HgAl2S4 in #82; PBEsol; lowest Γ-point phonon frequency excluding acoustic modes (imaginary reported as negative): 65.66 cm⁻¹; mean linear expansion coefficient α at 300 K: 7.765 ×10⁻⁶ K⁻¹; macroscopic Grüneisen parameter at 300 K: 0.584; heat capacity Cp at 300 K: 152.25 J/(mol K); entropy at 298.15 K: 202.51 J/(mol K)
hexagonal-diamond Ge in P63/mmc, at 3 GPa; PET-OMAD-S (machine-learned potential); lowest Γ-point phonon frequency excluding acoustic modes (imaginary reported as negative): 51.40 cm⁻¹; mean linear expansion coefficient α at 300 K: 1.233 ×10⁻⁶ K⁻¹; linear thermal expansion coefficient perpendicular to the c axis at 300 K: 2.779 ×10⁻⁶ K⁻¹; linear thermal expansion coefficient parallel to the c axis at 300 K: -1.858 ×10⁻⁶ K⁻¹; macroscopic Grüneisen parameter at 300 K: 0.167; heat capacity Cp at 300 K: 23.02 J/(mol K); vs measured: Ge (Fd-3m) at ambient pressure: linear thermal expansion coefficient = 5.8 10⁻⁶/K (300 K), Grüneisen parameter = 0.72 (at normal volume (V/V0 = 1)), heat capacity = 23.4 J/(mol K) (293 K, listed as c_v); Ge (cubic, Fd-3m) at ambient pressure: linear thermal expansion coefficient = 5.7 10⁻⁶/K; Ge (diamond, Fd-3m) at ambient pressure: linear thermal expansion coefficient = 5.75 10⁻⁶/K
LiCu2Ge in #225; PET-OMAD-S (machine-learned potential); lowest Γ-point phonon frequency excluding acoustic modes (imaginary reported as negative): 115.8 cm⁻¹; mean linear expansion coefficient α at 300 K: 24.15 ×10⁻⁶ K⁻¹; macroscopic Grüneisen parameter at 300 K: 2.317; heat capacity Cp at 300 K: 95.08 J/(mol K); entropy at 298.15 K: 131.92 J/(mol K)
Lu in #194; PET-OMAD-S (machine-learned potential); lowest Γ-point phonon frequency excluding acoustic modes (imaginary reported as negative): 65.84 cm⁻¹; mean linear expansion coefficient α at 300 K: 9.969 ×10⁻⁶ K⁻¹; linear thermal expansion coefficient perpendicular to the c axis at 300 K: 8.382 ×10⁻⁶ K⁻¹; linear thermal expansion coefficient parallel to the c axis at 300 K: 13.14 ×10⁻⁶ K⁻¹; macroscopic Grüneisen parameter at 300 K: 0.942; heat capacity Cp at 300 K: 24.80 J/(mol K); vs measured: linear thermal expansion coefficient = 9.9 10⁻⁶/K (hcp, 298 K), linear thermal expansion coefficient = 4.8 10⁻⁶/K (A3 (hP2), single crystal, in the basal plane, 297 K), linear thermal expansion coefficient = 20 10⁻⁶/K (along c, 293 K), Grüneisen parameter = 1.15 (hcp), heat capacity = 26.86 J/(mol K) (298.15 K)
KAgF4 in #140; PBEsol; lowest Γ-point phonon frequency excluding acoustic modes (imaginary reported as negative): 28.40 cm⁻¹; mean linear expansion coefficient α at 300 K: 35.33 ×10⁻⁶ K⁻¹; macroscopic Grüneisen parameter at 300 K: 1.201; heat capacity Cp at 300 K: 135.00 J/(mol K); entropy at 298.15 K: 190.32 J/(mol K)
K2AgP in #63; PET-OMAD-S (machine-learned potential); lowest Γ-point phonon frequency excluding acoustic modes (imaginary reported as negative): 72.34 cm⁻¹; mean linear expansion coefficient α at 300 K: 28.87 ×10⁻⁶ K⁻¹; macroscopic Grüneisen parameter at 300 K: 1.393; heat capacity Cp at 300 K: 99.32 J/(mol K); entropy at 298.15 K: 162.80 J/(mol K)
ordered Sc0.5Al0.5N in #166; PET-OMAD-S (machine-learned potential); lowest Γ-point phonon frequency excluding acoustic modes (imaginary reported as negative): 211.9 cm⁻¹; mean linear expansion coefficient α at 300 K: 7.668 ×10⁻⁶ K⁻¹; linear thermal expansion coefficient perpendicular to the c axis at 300 K: 7.970 ×10⁻⁶ K⁻¹; linear thermal expansion coefficient parallel to the c axis at 300 K: 7.063 ×10⁻⁶ K⁻¹; macroscopic Grüneisen parameter at 300 K: 1.694; heat capacity Cp at 300 K: 36.32 J/(mol K)
Mg3Sb2 in #164, external pressure of 3 GPa; PBEsol; lowest Γ-point phonon frequency excluding acoustic modes (imaginary reported as negative): 79.88 cm⁻¹; mean linear expansion coefficient α at 300 K: 12.69 ×10⁻⁶ K⁻¹; macroscopic Grüneisen parameter at 300 K: 1.374; heat capacity Cp at 300 K: 119.05 J/(mol K); entropy at 298.15 K: 175.55 J/(mol K); vs measured: Mg3Sb2 (P-3m1) at ambient pressure: linear thermal expansion coefficient = 22.3 10⁻⁶/K (polycrystal, 300 to 773 K, dilatometry), heat capacity = 124.6 J/(mol K) (298 K); Mg3Sb2 (hexagonal, P-3m1) at ambient pressure: standard entropy = 136.6 J/(mol K) (298 K)
ordered InAs0.75Sb0.25 in #156; PBEsol; lowest Γ-point phonon frequency excluding acoustic modes (imaginary reported as negative): 27.45 cm⁻¹; mean linear expansion coefficient α at 300 K: 4.496 ×10⁻⁶ K⁻¹; linear thermal expansion coefficient perpendicular to the c axis at 300 K: 4.378 ×10⁻⁶ K⁻¹; linear thermal expansion coefficient parallel to the c axis at 300 K: 4.730 ×10⁻⁶ K⁻¹; macroscopic Grüneisen parameter at 300 K: 0.516; heat capacity Cp at 300 K: 47.92 J/(mol K)
CaBe2As2 in #164; PET-OMAD-S (machine-learned potential); lowest Γ-point phonon frequency excluding acoustic modes (imaginary reported as negative): 92.83 cm⁻¹; mean linear expansion coefficient α at 300 K: 11.72 ×10⁻⁶ K⁻¹; linear thermal expansion coefficient perpendicular to the c axis at 300 K: 11.91 ×10⁻⁶ K⁻¹; linear thermal expansion coefficient parallel to the c axis at 300 K: 11.35 ×10⁻⁶ K⁻¹; macroscopic Grüneisen parameter at 300 K: 1.232; heat capacity Cp at 300 K: 108.40 J/(mol K)
wulfenite (PbMoO4) in #88; PBEsol; lowest Γ-point phonon frequency excluding acoustic modes (imaginary reported as negative): 63.72 cm⁻¹; mean linear expansion coefficient α at 300 K: 15.74 ×10⁻⁶ K⁻¹; macroscopic Grüneisen parameter at 300 K: 1.573; heat capacity Cp at 300 K: 120.66 J/(mol K); entropy at 298.15 K: 159.48 J/(mol K); vs measured: linear thermal expansion coefficient = 18.7 10⁻⁶/K (powder, 298 to 1173 K, high-temperature X-ray diffraction), Grüneisen parameter = 1.362 (298 K, Hill average from single-crystal elastic constants, ultrasonic pulse), heat capacity = 119 J/(mol K) (tetragonal, single crystal), standard entropy = 166.1 J/(mol K) (wulfenite, 298.15 K)
AlBAs2 in #115; PBEsol; lowest Γ-point phonon frequency excluding acoustic modes (imaginary reported as negative): 116.9 cm⁻¹; mean linear expansion coefficient α at 300 K: 4.607 ×10⁻⁶ K⁻¹; linear thermal expansion coefficient perpendicular to the c axis at 300 K: 4.600 ×10⁻⁶ K⁻¹; linear thermal expansion coefficient parallel to the c axis at 300 K: 4.622 ×10⁻⁶ K⁻¹; macroscopic Grüneisen parameter at 300 K: 0.701; heat capacity Cp at 300 K: 81.80 J/(mol K)
matlockite-type BaFCl in P4/nmm, at 1.5 GPa; PET-OMAD-S (machine-learned potential); lowest Γ-point phonon frequency excluding acoustic modes (imaginary reported as negative): 79.02 cm⁻¹; mean linear expansion coefficient α at 300 K: 22.20 ×10⁻⁶ K⁻¹; linear thermal expansion coefficient perpendicular to the c axis at 300 K: 22.98 ×10⁻⁶ K⁻¹; linear thermal expansion coefficient parallel to the c axis at 300 K: 20.65 ×10⁻⁶ K⁻¹; macroscopic Grüneisen parameter at 300 K: 1.969; heat capacity Cp at 300 K: 73.50 J/(mol K)
ordered Ga0.25Al0.75N in #115; PET-OMAD-S (machine-learned potential); lowest Γ-point phonon frequency excluding acoustic modes (imaginary reported as negative): 177.0 cm⁻¹; mean linear expansion coefficient α at 300 K: 3.442 ×10⁻⁶ K⁻¹; macroscopic Grüneisen parameter at 300 K: 0.793; heat capacity Cp at 300 K: 32.18 J/(mol K); entropy at 298.15 K: 24.26 J/(mol K)
Li2RhGa in #216; PBEsol; lowest Γ-point phonon frequency excluding acoustic modes (imaginary reported as negative): 184.4 cm⁻¹; mean linear expansion coefficient α at 300 K: 14.28 ×10⁻⁶ K⁻¹; macroscopic Grüneisen parameter at 300 K: 1.418; heat capacity Cp at 300 K: 88.24 J/(mol K); entropy at 298.15 K: 103.36 J/(mol K)
rhombohedral KO3Nb in #160; PBEsol; lowest Γ-point phonon frequency excluding acoustic modes (imaginary reported as negative): 179.1 cm⁻¹; mean linear expansion coefficient α at 300 K: 3.616 ×10⁻⁶ K⁻¹; linear thermal expansion coefficient perpendicular to the c axis at 300 K: 4.133 ×10⁻⁶ K⁻¹; linear thermal expansion coefficient parallel to the c axis at 300 K: 2.581 ×10⁻⁶ K⁻¹; macroscopic Grüneisen parameter at 300 K: 0.554; heat capacity Cp at 300 K: 100.70 J/(mol K); vs measured: KO3Nb (orthorhombic, Amm2): linear thermal expansion coefficient = 5 10⁻⁶/K (293 to 473 K, mean linear, averaged over directions); KO3Nb (phase not stated): linear thermal expansion coefficient = 6 10⁻⁶/K (273 to 473 K, mean linear coefficient)
delafossite CuInO2; PBEsol; lowest Γ-point phonon frequency excluding acoustic modes (imaginary reported as negative): 123.5 cm⁻¹; mean linear expansion coefficient α at 300 K: 4.170 ×10⁻⁶ K⁻¹; linear thermal expansion coefficient perpendicular to the c axis at 300 K: 4.992 ×10⁻⁶ K⁻¹; linear thermal expansion coefficient parallel to the c axis at 300 K: 2.527 ×10⁻⁶ K⁻¹; macroscopic Grüneisen parameter at 300 K: 0.645; heat capacity Cp at 300 K: 80.88 J/(mol K)
ScAu2Al in #225; PET-OMAD-S (machine-learned potential); lowest Γ-point phonon frequency excluding acoustic modes (imaginary reported as negative): 67.68 cm⁻¹; mean linear expansion coefficient α at 300 K: 17.22 ×10⁻⁶ K⁻¹; macroscopic Grüneisen parameter at 300 K: 2.661; heat capacity Cp at 300 K: 99.16 J/(mol K); entropy at 298.15 K: 174.48 J/(mol K)
chalcopyrite CdGeP2; PBEsol; lowest Γ-point phonon frequency excluding acoustic modes (imaginary reported as negative): 59.43 cm⁻¹; mean linear expansion coefficient α at 300 K: 5.028 ×10⁻⁶ K⁻¹; macroscopic Grüneisen parameter at 300 K: 0.664; heat capacity Cp at 300 K: 89.40 J/(mol K); entropy at 298.15 K: 121.72 J/(mol K); vs measured: linear thermal expansion coefficient = 3.2 10⁻⁶/K (300 K), standard entropy = 135.6 J/(mol K)
nickeline (NiAs), external pressure of 8 GPa; PET-OMAD-S (machine-learned potential); lowest Γ-point phonon frequency excluding acoustic modes (imaginary reported as negative): 152.3 cm⁻¹; mean linear expansion coefficient α at 300 K: 11.92 ×10⁻⁶ K⁻¹; macroscopic Grüneisen parameter at 300 K: 2.218; heat capacity Cp at 300 K: 47.50 J/(mol K); entropy at 298.15 K: 63.42 J/(mol K); vs measured: NiAs (P63/mmc) at ambient pressure: standard entropy = 45.38 J/(mol K) (single crystal, 298.15 K)
wurtzite InAs in P63mc; PBEsol; lowest Γ-point phonon frequency excluding acoustic modes (imaginary reported as negative): 36.56 cm⁻¹; mean linear expansion coefficient α at 300 K: 4.775 ×10⁻⁶ K⁻¹; linear thermal expansion coefficient perpendicular to the c axis at 300 K: 4.550 ×10⁻⁶ K⁻¹; linear thermal expansion coefficient parallel to the c axis at 300 K: 5.224 ×10⁻⁶ K⁻¹; macroscopic Grüneisen parameter at 300 K: 0.568; heat capacity Cp at 300 K: 47.68 J/(mol K); vs measured: InAs (F-43m): Grüneisen parameter = 0.54 (298 K), heat capacity = 47.8 J/(mol K) (300 K); InAs (zincblende, F-43m): linear thermal expansion coefficient = 5.3 10⁻⁶/K, linear thermal expansion coefficient = 4.52 10⁻⁶/K (300 K)
Ag3Sn in #221; PET-OMAD-S (machine-learned potential); lowest Γ-point phonon frequency excluding acoustic modes (imaginary reported as negative): 92.48 cm⁻¹; mean linear expansion coefficient α at 300 K: 17.94 ×10⁻⁶ K⁻¹; macroscopic Grüneisen parameter at 300 K: 2.629; heat capacity Cp at 300 K: 102.00 J/(mol K); entropy at 298.15 K: 187.00 J/(mol K); vs measured: Ag3Sn (Pmmn): linear thermal expansion coefficient = 21 10⁻⁶/K (298 to 333 K), standard entropy = 187.5 J/(mol K) (298.15 K, solid-state EMF at 327-427 K)
Zr2HfCN2 in #139; PBEsol; lowest Γ-point phonon frequency excluding acoustic modes (imaginary reported as negative): 159.3 cm⁻¹; mean linear expansion coefficient α at 300 K: 5.725 ×10⁻⁶ K⁻¹; macroscopic Grüneisen parameter at 300 K: 1.681; heat capacity Cp at 300 K: 117.96 J/(mol K); entropy at 298.15 K: 115.80 J/(mol K)
Li2AgPb in #216; PBEsol; lowest Γ-point phonon frequency excluding acoustic modes (imaginary reported as negative): 111.2 cm⁻¹; mean linear expansion coefficient α at 300 K: 23.45 ×10⁻⁶ K⁻¹; macroscopic Grüneisen parameter at 300 K: 1.576; heat capacity Cp at 300 K: 96.32 J/(mol K); entropy at 298.15 K: 147.00 J/(mol K)